| Formula | Space group | measured | Functional | Result |
|---|---|---|---|---|
| OSbSc4Sn | Cmcm, orthorhombic | - | r²SCAN | energy above hull 81 meV/atom; cohesive energy 5.03 eV/atom; states at Fermi level 0.61 per eV per atom; unenhanced Sommerfeld coefficient 10.08 mJ/(mol K²); density 5.14 g/cm³; formation energy with spin-orbit coupling -1.495 eV/atom |
| AlMg3Sr4 | P4/mmm, tetragonal | - | r²SCAN | energy above hull 62 meV/atom; cohesive energy 2.05 eV/atom; states at Fermi level 0.77 per eV per atom; unenhanced Sommerfeld coefficient 14.56 mJ/(mol K²); density 2.65 g/cm³ |
| AgSr4Zn3 | Pmm2, orthorhombic | - | r²SCAN | energy above hull 5 meV/atom; cohesive energy 2.03 eV/atom; states at Fermi level 0.78 per eV per atom; unenhanced Sommerfeld coefficient 14.64 mJ/(mol K²); density 4.31 g/cm³ |
| delta′-dititanium nitride (Ti2N) | I4_1/amd, tetragonal | Ti2N (P42/mnm): density 4.91 g/cm³ (X-ray density) | r²SCAN | energy above hull 16 meV/atom; cohesive energy 6.16 eV/atom; states at Fermi level 0.41 per eV per atom; unenhanced Sommerfeld coefficient 2.88 mJ/(mol K²); density 4.83 g/cm³ |
| Dy3Zn11 | Immm, orthorhombic | - | r²SCAN | energy above hull 0.0 meV/atom; states at Fermi level 0.41 per eV per atom; unenhanced Sommerfeld coefficient 13.4 mJ/(mol K²); density 8.28 g/cm³ |
| CaMn4Si4Zr | P4/mmm, tetragonal | - | r²SCAN | energy above hull 44 meV/atom; cohesive energy 4.45 eV/atom; states at Fermi level 0.36 per eV per atom; unenhanced Sommerfeld coefficient 8.5 mJ/(mol K²); density 5.03 g/cm³ |
| Al3Ti2V3 | Pmmm, orthorhombic | - | r²SCAN | energy above hull 85 meV/atom; cohesive energy 4.55 eV/atom; states at Fermi level 0.44 per eV per atom; unenhanced Sommerfeld coefficient 8.40 mJ/(mol K²); density 4.55 g/cm³ |
| In5Ru2Y4 | P2/m, monoclinic | - | r²SCAN | energy above hull 65 meV/atom; cohesive energy 4.22 eV/atom; states at Fermi level 0.66 per eV per atom; unenhanced Sommerfeld coefficient 17.1 mJ/(mol K²); density 7.08 g/cm³ |
| AuBa2Ga5 | Cmcm, orthorhombic | - | r²SCAN | energy above hull 44 meV/atom; cohesive energy 3.26 eV/atom; states at Fermi level 0.41 per eV per atom; unenhanced Sommerfeld coefficient 7.84 mJ/(mol K²); density 6.71 g/cm³; formation energy with spin-orbit coupling -0.554 eV/atom |
| Hf2TaZn6 | P6/mmm | - | r²SCAN | energy above hull 66 meV/atom; cohesive energy 3.46 eV/atom; states at Fermi level 0.56 per eV per atom; unenhanced Sommerfeld coefficient 11.88 mJ/(mol K²); density 10.76 g/cm³; formation energy with spin-orbit coupling -0.179 eV/atom |
| Ga5PtU | P4/mmm, tetragonal | Sommerfeld coefficient 56.98 mJ/(mol K²) | r²SCAN | energy above hull 0.0 meV/atom; cohesive energy 4.16 eV/atom; states at Fermi level 0.41 per eV per atom; unenhanced Sommerfeld coefficient 6.72 mJ/(mol K²); density 10.09 g/cm³; formation energy with spin-orbit coupling -0.538 eV/atom |
| Y6Si2BiTe3 | C2/m | - | r2SCAN+rVV10 | energy above hull 11 meV/atom; cohesive energy 5.16 eV/atom; states at Fermi level 0.21 per eV per atom; unenhanced Sommerfeld coefficient 5.9 mJ/(mol K²); density 5.79 g/cm³; formation energy with spin-orbit coupling -1.344 eV/atom |
| CaMg2Pd2Sn2 | R-3m, rhombohedral | - | r²SCAN | energy above hull 85 meV/atom; cohesive energy 3.47 eV/atom; states at Fermi level 0.45 per eV per atom; unenhanced Sommerfeld coefficient 7.49 mJ/(mol K²); density 5.90 g/cm³; formation energy with spin-orbit coupling -0.584 eV/atom |
| In5Sc2Zn | Amm2, orthorhombic | - | r²SCAN | energy above hull 78 meV/atom; cohesive energy 3.01 eV/atom; states at Fermi level 0.42 per eV per atom; unenhanced Sommerfeld coefficient 7.92 mJ/(mol K²); density 6.99 g/cm³ |
| Pd4Se | P-42_1c, tetragonal | density 10.74 g/cm³ (pycnometry) | r²SCAN | energy above hull 0.0 meV/atom; cohesive energy 3.96 eV/atom; states at Fermi level 0.45 per eV per atom; unenhanced Sommerfeld coefficient 5.25 mJ/(mol K²); density 10.6 g/cm³ |
| RuSb6Sn | C2/m, monoclinic | - | r2SCAN+rVV10 | energy above hull 96 meV/atom; cohesive energy 3.39 eV/atom; states at Fermi level 0.30 per eV per atom; unenhanced Sommerfeld coefficient 5.68 mJ/(mol K²); density 6.89 g/cm³; formation energy with spin-orbit coupling -0.018 eV/atom |
| Ru2AlP | P4/mmm | - | r²SCAN | energy above hull 87 meV/atom; cohesive energy 5.49 eV/atom; states at Fermi level 0.16 per eV per atom; unenhanced Sommerfeld coefficient 1.48 mJ/(mol K²); density 8.49 g/cm³ |
| CCo2SiZr | Cmcm, orthorhombic | - | r²SCAN | energy above hull 46 meV/atom; cohesive energy 6.03 eV/atom; states at Fermi level 0.29 per eV per atom; unenhanced Sommerfeld coefficient 3.40 mJ/(mol K²); density 6.88 g/cm³ |
| HgSb2 | P-3m1, trigonal | - | r2SCAN+rVV10 | energy above hull 41 meV/atom; cohesive energy 2.07 eV/atom; states at Fermi level 0.32 per eV per atom; unenhanced Sommerfeld coefficient 2.28 mJ/(mol K²); density 8.61 g/cm³; formation energy with spin-orbit coupling 0.038 eV/atom |
| Ni8CuB2 | C2/m | - | r²SCAN | energy above hull 107 meV/atom; cohesive energy 4.93 eV/atom; states at Fermi level 0.94 per eV per atom; unenhanced Sommerfeld coefficient 24.4 mJ/(mol K²); density 8.51 g/cm³ |
| AlCaGaSr | Amm2, orthorhombic | - | r²SCAN | energy above hull 41 meV/atom; cohesive energy 2.94 eV/atom; states at Fermi level 0.61 per eV per atom; unenhanced Sommerfeld coefficient 5.80 mJ/(mol K²); density 3.09 g/cm³ |
| AsSn3Te2 | I4/mmm, tetragonal | - | r2SCAN+rVV10 | energy above hull 63 meV/atom; cohesive energy 3.24 eV/atom; states at Fermi level 0.49 per eV per atom; unenhanced Sommerfeld coefficient 6.96 mJ/(mol K²); density 6.59 g/cm³; formation energy with spin-orbit coupling -0.149 eV/atom |
| Ga5Zr3 | Cmcm, orthorhombic | - | r²SCAN | energy above hull 0.0 meV/atom; cohesive energy 4.58 eV/atom; states at Fermi level 0.34 per eV per atom; unenhanced Sommerfeld coefficient 6.48 mJ/(mol K²); density 7.28 g/cm³ |
| Cu3Mg2Rh | R-3m, rhombohedral | - | r²SCAN | energy above hull 14 meV/atom; cohesive energy 3.64 eV/atom; states at Fermi level 0.41 per eV per atom; unenhanced Sommerfeld coefficient 5.76 mJ/(mol K²); density 6.56 g/cm³ |
| Y10Si6B | P-31m | - | r²SCAN | energy above hull 65 meV/atom; cohesive energy 5.15 eV/atom; states at Fermi level 0.44 per eV per atom; unenhanced Sommerfeld coefficient 17.7 mJ/(mol K²); density 4.38 g/cm³ |
| AuNi3Sc4 | R-3m, rhombohedral | - | r²SCAN | energy above hull 25 meV/atom; cohesive energy 4.73 eV/atom; states at Fermi level 0.64 per eV per atom; unenhanced Sommerfeld coefficient 12.08 mJ/(mol K²); density 6.91 g/cm³; formation energy with spin-orbit coupling -0.554 eV/atom |
| PdRh4Sn3Sr2 | P-4m2, tetragonal | - | r²SCAN | energy above hull 45 meV/atom; cohesive energy 4.51 eV/atom; states at Fermi level 0.40 per eV per atom; unenhanced Sommerfeld coefficient 9.3 mJ/(mol K²); density 8.14 g/cm³; formation energy with spin-orbit coupling -0.582 eV/atom |
| Cs2U2Te5 | Cmce | - | r2SCAN+rVV10 | energy above hull 15 meV/atom; cohesive energy 4.06 eV/atom; states at Fermi level 0.35 per eV per atom; unenhanced Sommerfeld coefficient 7.47 mJ/(mol K²); density 6.83 g/cm³; formation energy with spin-orbit coupling -1.160 eV/atom |
| Ga3InSn3 | R-3, rhombohedral | - | r²SCAN | energy above hull 136 meV/atom; cohesive energy 2.82 eV/atom; states at Fermi level 0.42 per eV per atom; unenhanced Sommerfeld coefficient 7.00 mJ/(mol K²); density 6.71 g/cm³; formation energy with spin-orbit coupling 0.139 eV/atom |
| Rh2SiY | Cmcm, orthorhombic | - | r²SCAN | energy above hull 0.0 meV/atom; cohesive energy 6.01 eV/atom; states at Fermi level 0.40 per eV per atom; unenhanced Sommerfeld coefficient 3.76 mJ/(mol K²); density 7.64 g/cm³ |
| SnSr2Zn5 | Cmcm, orthorhombic | - | r²SCAN | energy above hull 70 meV/atom; cohesive energy 2.11 eV/atom; states at Fermi level 0.61 per eV per atom; unenhanced Sommerfeld coefficient 11.52 mJ/(mol K²); density 5.74 g/cm³; formation energy with spin-orbit coupling -0.334 eV/atom |
| BaIr5La8 | C2/m, monoclinic | - | r²SCAN | energy above hull 16 meV/atom; cohesive energy 5.60 eV/atom; states at Fermi level 0.73 per eV per atom; unenhanced Sommerfeld coefficient 24.1 mJ/(mol K²); density 7.71 g/cm³; formation energy with spin-orbit coupling -0.634 eV/atom |